Simulation summary

formula	space group	case	expt.	theory	remark	result
Li₂ZrTe₃	C2/m, monoclinic	-	-	BEEF-vdW	-	theoretical E_gap 0.4 eV
K2MnS2	Ibam	-	-	PBE	-	ρ_calc 2.44 g/cc; energy above the convex hull of competing phases -36 meV/atom; cohesive energy per atom 3.39 eV per atom
Ge₃(BO₃)₄	I4̄3d, cubic	-	-	r²SCAN	-	ρ_calc 2.63 g/cc; cohesive energy per atom 5.84 eV per atom
NbPtSn	F4̄3m, cubic	-	-	r²SCAN	-	solar absorptance of a flat surface 55 %; quasi-static Q_LSPR (−ε1/ε2) at 633 nm 0.00; reflectance R at λ = 633 nm 45 %; luminous transmittance in daylight (10 nm film) 19 %
rubidium hexafluorohafnate (Rb₂HfF₆)	P3̄m1, trigonal	-	volume = 17.43 Å³/atom (diffraction)	PBE	-	volume 19 A^3/atom
L21 ScAg₂In	-	-	-	PBEsol	-	ΔHf -0.4 eV per atom
NaPF6	P42/mcm	-	-	r²SCAN	-	magnetization M 0.0 μ_B/atom
ZrAg	P4/nmm	on the lattice of TiAg	-	LDA	-	mean density of states in a window of roughly ±0.2 eV centred on EF 0.550 states/eV per atom; mean Fermi speed 4.361 10⁵ m/s
PtAgCu2	I-4m2	-	-	PBEsol	without LO-TO splitting	highest Γ-point phonon frequency 218 cm^-1
BiSbS₃	Pnma, orthorhombic	-	-	HSE06	-	theoretical E_gap 1.7 eV
Na₃LaBr₆	R3̄, rhombohedral	-	-	HSE06	-	theoretical Eg^dir 5.83 eV
TlBi₂O₄Br	Pba2, orthorhombic	-	-	r2SCAN+rVV10	-	volume 18 A^3/atom
Ag₃Rh	P6̄m2, hexagonal	-	-	PET-OMat-S (machine-learned potential)	-	lowest ω_opt(Γ) (< 0 if imaginary) 46.44 cm^-1
LiAgRuF6	C2/c	-	-	r²SCAN	the magnetic order is undecided	magnetization M 0.0 μ_B/atom
PbPt₂O₄	P1̄, triclinic	-	-	r²SCAN	-	magnetization M 0.0 μ_B/atom
HfZr₂TiN₄	I4̄m2, tetragonal	-	-	r²SCAN	-	mean density of states in a window of roughly ±0.2 eV centred on EF 0.363 states/eV per atom; Voigt–Reuss–Hill shear modulus 167.0 GPa; Hill Young's modulus EH 415.6 GPa; elastic modulus C11 571.1 GPa; elastic modulus C12 119.5 GPa; elastic modulus C13 120.7 GPa
TaWN2	Imm2	-	-	r²SCAN	-	ΔHf -0.8 eV per atom
Y₂Ni₂Sn	Immm, orthorhombic	-	-	r²SCAN	-	ρ_calc 6.93 g/cc; energy above the convex hull of competing phases 19 meV/atom; cohesive energy per atom 4.75 eV per atom; Fermi-level density of states 0.67 per eV per atom
KF₂	I4/mmm, tetragonal	-	-	HSE06	-	theoretical E_gap 2.7 eV
titanium orthosilicate (TiSiO₄)	F4̄3m, cubic	-	-	rigid-ion Morse (force field)	-	Voigt–Reuss–Hill shear modulus 34.39 GPa; Hill Young's modulus EH 93.30 GPa; Poisson's ratio (Voigt–Reuss–Hill average) 0.357; longitudinal wave velocity of the polycrystalline aggregate 8.931 km/s; polycrystalline transverse sound velocity 4.216 km/s; Debye temperature from elastic constants 520.2 K
titanium nitride (TiN)	-	ε_[110] = -3.6%, uniaxial	unstrained TiN (Fm-3m): volume = 9.49 Å³/atom (diffraction)	GFN1-xTB (tight binding)	-	volume 9 A^3/atom
Si2GeSn	P-4m2	-1% biaxial strain in the (001) plane	-	WC	-	E_strain 1.889 meV/atom; mean biaxial stress (tension positive) -1.254 GPa
B₄PN₃	P4̄3m, cubic	-	-	PBE	-	lattice constant a 3.896 Å
yttrium monosilicide (YSi)	Cmcm, orthorhombic	-	-	a learned potential, Reuss's bound at 300 K, on a structure that the potential relaxed and DFT didn't	-	Reuss bulk modulus at 300 K from a machine-learning interatomic potential 94.5 GPa